{"formula": "zincblende CdTe", "sg": "F4̄3m, No. 216", "xc": "PBEsol", "lattice constant a [Å]": 6.492, "density [g/cm^3]": 5.825, "mean NN distance [Å]": 2.811, "d_min(Te–first shell) [Å]": 2.811, "longest Te bond length in the first coordination shell [Å]": 2.811, "experiment": "a = 6.482 Å (zincblende, 298 K), density 5.86 g/cm³ (cubic)"}
{"formula": "VSnSe₂S₂", "sg": "P3m1, No. 156", "xc": "rev-vdW-DF2", "lattice constant a [Å]": 3.577, "c [Å]": 11.80, "density [g/cm^3]": 4.975, "mean NN distance [Å]": 2.530}
{"formula": "Zn₂STe", "sg": "P4̄m2, No. 115", "case": "+1.5% isotropic strain within the (001) plane", "xc": "PBEsol", "lattice constant a [Å]": 4.112, "c [Å]": 5.585, "density [g/cm^3]": 5.107, "mean NN distance [Å]": 2.438, "d_min(Zn–first shell) [Å]": 2.387, "longest Zn bond length in the first coordination shell [Å]": 2.593}
{"formula": "MgZnO₂", "sg": "P4̄m2, No. 115", "xc": "PBE", "lattice constant a [Å]": 3.284, "c [Å]": 4.550}
{"formula": "LuYO₃", "sg": "P3m1, No. 156", "case": "barium on the lutetium site, biaxial ε_∥ = +1% on (0001), doping level 1/6", "xc": "PBEsol", "lattice constant a [Å]": 3.619, "c [Å]": 5.845, "mean distance between the dopant and its 4 nearest neighbours [Å]": 2.523, "ΔV/V (per-atom volumes) [%]": 3.406}
{"formula": "TiMoS₄", "sg": "P6̄m2, No. 187", "case": "phosphorus on the sulfur site (next to 3 Ti), sublattice concentration 1/16", "xc": "r2SCAN+D3(BJ)", "lattice constant a [Å]": 3.258, "c [Å]": 11.96, "mean distance between the dopant and its 3 nearest neighbours [Å]": 2.405, "ΔV/V (per-atom volumes) [%]": -0.816}
{"formula": "LiVF₃", "sg": "R3̄, No. 148", "case": "-1.5% isotropic strain within the (0001) plane", "xc": "PBEsol", "lattice constant a [Å]": 4.749, "c [Å]": 15.26, "density [g/cm^3]": 3.838, "mean NN distance [Å]": 1.924, "d_min(Li–first shell) [Å]": 1.892, "longest Li bond length in the first coordination shell [Å]": 2.107}
{"formula": "rhombohedral Al₄C₃", "case": "8 GPa", "xc": "PBEsol", "lattice constant a [Å]": 3.291, "c [Å]": 24.60, "density [g/cm^3]": 3.108, "mean NN distance [Å]": 1.938, "d_min(C–first shell) [Å]": 1.893, "longest C bond length in the first coordination shell [Å]": 2.137, "experiment": "Al4C3 (R-3m) at ambient pressure: density 2.99 g/cm³ (theoretical density); Al4C3 (rhombohedral, R-3m) at ambient pressure: a = 3.325, c = 24.94 Å"}
{"formula": "epsilon-ZrH₂", "case": "16 GPa", "xc": "PBEsol", "lattice constant a [Å]": 3.444, "c [Å]": 4.100, "density [g/cm^3]": 6.369, "mean NN distance [Å]": 2.004, "d_min(H–first shell) [Å]": 2.004, "longest H bond length in the first coordination shell [Å]": 2.050, "experiment": "ZrH2 (I4/mmm) at ambient pressure: a = 3.495, c = 4.463 Å (diffraction), density 5.6 g/cm³ (298 K)"}
{"formula": "Sb₄S₃Te₃", "sg": "Cm, No. 8", "xc": "PBE+D3(BJ)", "lattice constant a [Å]": 19.25, "cell length b [Å]": 4.071, "c [Å]": 7.032, "density [g/cm^3]": 5.871, "mean NN distance [Å]": 2.819, "interaxial angle β in the conventional cell [°]": 97.37}
{"formula": "Ga₂AlSb₃", "sg": "Imm2, No. 44", "xc": "PBEsol", "lattice constant a [Å]": 4.342, "cell length b [Å]": 13.01, "c [Å]": 6.122, "density [g/cm^3]": 5.106, "mean NN distance [Å]": 2.650}
{"formula": "TiMo₂", "sg": "I4/mmm, No. 139", "xc": "PBEsol", "lattice constant a [Å]": 3.112, "c [Å]": 9.495, "density [g/cm^3]": 8.661, "mean NN distance [Å]": 2.678}
{"formula": "In2Ga2SeTe3", "sg": "Fmm2", "case": "-3% biaxial strain in the (100) plane", "xc": "r2SCAN", "lattice constant a [Å]": 7.142, "cell length b [Å]": 11.40, "c [Å]": 11.28, "density [g/cm^3]": 6.006, "mean NN distance [Å]": 2.869, "d_min(In–first shell) [Å]": 2.621}
{"formula": "CaMg2Sb2", "sg": "C2/m", "xc": "PBEsol", "lattice constant a [Å]": 8.034, "cell length b [Å]": 4.648, "c [Å]": 7.462, "density [g/cm^3]": 3.960, "mean NN distance [Å]": 2.919, "average distance between Ca and its 6 nearest neighbours [Å]": 3.230, "experiment": "CaMg2Sb2 (Al2CaSi2 type, P-3m1): density 3.95 g/cm³ (direct density measurement)"}
{"formula": "Pt5InAs", "sg": "P4/mmm", "case": "Sn substituting for In, 1 in 4", "xc": "PBE", "lattice constant a [Å]": 4.055, "c [Å]": 7.181, "mean distance between the dopant and its 12 nearest neighbours [Å]": 2.876, "ΔV/V (per-atom volumes) [%]": 0.207}
{"formula": "La3Sn", "sg": "Pm-3m", "xc": "PBEsol", "lattice constant a [Å]": 4.945, "density [g/cm^3]": 7.354, "mean NN distance [Å]": 3.496, "experiment": "a = 5.125 Å (diffraction)"}